compound	space group	case	theory	remark	result	measured
trilithium phosphate (Li3PO4)	I-42m	-	r2SCAN+D4	doubtful	harmonic average of the effective mass of holes over crystal directions 5.149 m_e	-
AlCo4GeIn2	Pmmm	-	PET-OMat-S (machine-learned potential)	-	atomic volume 13.8 A^3/atom	-
K2Pu2Se6Zr	C2/m	-	r2SCAN+rVV10	-	magnitude of the Pu spin magnetic moment with spin-orbit coupling 4.62 Bohr magnetons; net spin moment with SOC 9.72 μB per formula unit	-
Na2Ni(SeO4)2·2H2O	P-1	-	r2SCAN+U	-	atomic volume 10.6 A^3/atom	-
AuPd2Sn	P4/mmm	-	r2SCAN meta-GGA	-	formation energy from the elements -0.34 eV atom⁻¹	-
BaIn11Mg (001)	C2/m	BaIn2-terminated, with 2 In beneath and, on the other side, terminated by 2 In, with 2 In and MgIn beneath	r2SCAN meta-GGA	-	surface energy averaged over both terminations 0.38 J m-2; isotropic part of the mean tensile surface stress 0.4 N/m	-
O3RhSr	I4/mcm	-	r2SCAN meta-GGA	-	magnetic moment per atom 0.20 μB/atom	-
Ga7AlAs8	F-43m	-	HSE06 + SOC	-	900 K thermoelectric power (TEP) without doping -478 μV K⁻¹	-
Br4CsRbZn	P21/m	-	r2SCAN+rVV10	-	maximum phonon wavenumber 244 1/cm; highest long-wavelength LO phonon frequency ωLO 244 1/cm; centroid of the phonon DOS 91 1/cm; Debye temperature from the mean phonon frequency 174 K; max. phononic bandgap width 58 1/cm; zero-point energy (ZPE) 16.9 meV/atom	-
Hf2MoPb	P4/mmm	-	OFR2	-	formation energy from the elements -0.12 eV atom⁻¹	-
rhombohedral BiAlO3 (11-20)/tetragonal CdZnTe2 (100) [zincblende (110)] interface	-	-	r2SCAN+rVV10	-	shortest distance across the interface 1.91 angstrom	-
AlHfO6Sr2	Fm-3m	-	MACE-MPA-0 (machine-learned potential)	-	atomic volume 12.6 A^3/atom	-
AuCaLaSe3	Cmcm	-	r2SCAN+rVV10 shifted to the HSE06 gap	-	a-axis refractive index at 589 nm 3.16; n (E ∥ b, λ = 589 nm) 3.27; refractive index n in the crystallographic c direction at λ = 589 nm 3.11	-
AlPd2Ta	P4/mmm	-	DFT (PBEsol)	-	average DOS within approximately ±0.2 eV of the Fermi level 0.617 states/eV per atom; average vF 5.253 10⁵ m/s; G_VRH 78.46 GPa; Young's modulus (Voigt–Reuss–Hill average) 208.3 GPa; C11 287.5 GPa; C12 138.9 GPa	-
Hf2N2O	P1	-	r2SCAN meta-GGA	-	K/G 2.09; longitudinal sound velocity 5.93 km/s; transverse speed of sound 3.21 km/s; mean acoustic wave velocity 3.58 km/s; θD 457 K; minimum lattice thermal conductivity 1.3 W/(m·K)	-
Cs3H2I	P-3m1	-	DFT (PBEsol)	-	average high-frequency dielectric constant 3.159; zero-frequency electronic refractive index (directional average) 1.778; extraordinary minus ordinary refractive index 0.017	-
Sc4TiN5	C2/m	(31-2) surface	r2SCAN meta-GGA	-	workfunction 2.55 eV	-
LaPdBN	P4/nmm	-	r2SCAN meta-GGA	-	density of states at the Fermi level 0.39 per eV per atom	-
AlInSe2	Cm	-	DFT (PBEsol)	-	highest Gamma-point phonon wavenumber of the calculated cell 342.3 1/cm	-
GdInZn	P63/mmc	-	r2SCAN meta-GGA	-	5d-projected local density of states at the Fermi level per eV per gadolinium atom 0.75; 4f-projected local density of states at the Fermi level per eV per gadolinium atom 0.035; 3d-projected local density of states at the Fermi level per eV per zinc atom 0.011; 5s-projected local density of states at the Fermi level per eV per indium atom 0.008; 5p-projected local density of states at the Fermi level per eV per indium atom 0.34	-
silver indium telluride (AgInTe2)	P-4m2	electrons	r2SCAN + SOC	The undoped crystal's own electrons and holes change the coefficient by 10 μV/K or more up to 10¹⁸ per cm³ at 600 K and up to 10¹⁹ at 900 K, and the second set's often at heavier doping and lower temperature too. Those values hang on the gap, and on giving electrons and holes the same relaxation time. r2SCAN usually makes a gap too narrow. HSE06 gives these bands a gap of 0.45 eV	S at carrier concentration 1e+18 cm⁻³ and T = 600 K -142 μV K⁻¹; S at carrier concentration 1e+19 cm⁻³ and T = 600 K -143 μV K⁻¹; S at carrier concentration 1e+20 cm⁻³ and T = 600 K -96 μV K⁻¹	-
Al0.6875In0.3125P/In0.25Al0.75As0.75P0.25 heterostructure, strained to GaAs (001)	-	-	HSE06 + SOC	-	conduction band lineup (In0.25Al0.75As0.75P0.25 measured from Al0.6875In0.3125P) 0.201 eV; valence band lineup (Al0.6875In0.3125P measured from In0.25Al0.75As0.75P0.25) -0.380 eV; calculated band gap Eg of Al0.6875In0.3125P 2.087 eV; calculated band gap Eg of In0.25Al0.75As0.75P0.25 1.907 eV	-
Zr66.7Fe16.6Ni16.6 amorphous alloy	-	-	r2SCAN meta-GGA	a learned potential made the glass	harmonic specific heat at 100 K 0.223 J/(g K); harmonic specific heat at 150 K 0.266 J/(g K); harmonic specific heat at 200 K 0.284 J/(g K); harmonic specific heat at 250 K 0.294 J/(g K); harmonic specific heat at room temperature 0.299 J/(g K); harmonic specific heat at 400 K 0.305 J/(g K)	-
Au2HgZn2	I4/mmm	-	r2SCAN+rVV10, from the Fermi surface	-	⟨ħω_p⟩ 8.50 eV	-
Ca2Rh4Ge3Sb	P-4m2	-	r2SCAN meta-GGA	-	ħω_p 3.59 eV; root-mean-square Fermi velocity 4.44 ×10⁵ m/s; λ × ρ0 18.5 ×10⁻¹⁶ Ω m²; ωp,min 2.50 eV; maximum plasma energy ħω_p 4.02 eV; ρλ product along the best axis 14.6 ×10⁻¹⁶ Ω m²	-
Ga4Pd2RhY	R-3m	-	r2SCAN meta-GGA	-	4d-projected local density of states at the Fermi level per eV per yttrium atom 0.49; 4d-projected local density of states at the Fermi level per eV per rhodium atom 0.56; 4d-projected local density of states at the Fermi level per eV per palladium atom 0.23; 4s-projected local density of states at the Fermi level per eV per gallium atom 0.047; 4p-projected local density of states at the Fermi level per eV per gallium atom 0.26	-
rocksalt indium(III) nitride	Fm-3m	+2.25% shear strain between [110] and [001]	HSE12+SOC	-	calculated lowest direct band-gap energy E_dir 2.289 eV; strain energy Es 2.804 meV/atom; τ 3.228 GPa	unstrained InN (P63mc): band gap = 0.7 eV (300 K, direct)
Sc2GaF9	P-3m1	-3.6% uniaxial strain along [0001], other dimensions held	r2SCAN meta-GGA	doubtful: two programs disagree under PBEsol	strain energy Es 10.13 meV/atom	-
Pd2ScO4	I41/a	-	r2SCAN meta-GGA	-	interband ε2 at 3 eV 6.9; interband ε2 at 5 eV 4.5	-
gamma-silver(I) tungstate	Fd-3m	-	HSE06+D3	D3 may have made this false	calculated minimum direct band gap 3.35 eV	band gap = 3.21 eV (powder, diffuse reflectance)
Cd5Sn3Se8	R-3m	-	DFT (PBEsol)	-	bulk elastic modulus 65 GPa	-
As2Pd2Sm	I4/mmm	-	r2SCAN meta-GGA	-	bulk elastic modulus 117 GPa	-